| Formula | Symmetry | Case | Method | Cell volume per atom [Å³/atom] | expt. |
|---|---|---|---|---|---|
| Ca4Al5Si6 | Cmc21 | - | r2SCAN | 20.9 | - |
| Y3Sc2AlN6 | Pmm2 | - | HSE06 | 12.5 | - |
| La3NSe3 | P21/c | - | r2SCAN+rVV10 | 26.4 | - |
| CsRbHg2F8 | I-4 | - | r2SCAN | 18.0 | - |
| La4BiS7 | P-4m2 | - | PBEsol | 23.1 | - |
| Ti6In2ON | Fm-3m | - | MACE-MPA-0 (machine-learned potential) | 14.8 | - |
| RhAl5 | I4/mcm | - | r2SCAN+SOC | 16.4 | - |
| K2O (dipotassium monoxide) | P42/mnm | - | PBEsol | 25.4 | K2O (Fm-3m): volume 22.22 Å³/atom (diffraction) |
| CaCdYZn | P4mm | - | PBEsol | 24.3 | - |
| Cu3AsS4 | P-43m | (111) plane strained biaxially by +2% | PET-MAD-S 1.6 (machine-learned potential) | 18.7 | unstrained Cu3AsS4 (Pmn21): volume 18.27 Å³/atom (diffraction) |
| Ta2NbFe8Al | P3m1 | - | r2SCAN | 13.2 | - |
| TiSiAs | P4/nmm | - | r2SCAN | 15.7 | - |
| Sr4Pt5Cd | C2/m | - | PBEsol | 23.2 | - |
| Ti5Cu | Cmmm | - | r2SCAN | 16.3 | - |
| Rh2AsTe | P4mm | - | r2SCAN+rVV10 | 21.8 | - |
| Sr4CdSnP2As2 | Pm | - | PBEsol | 28.8 | - |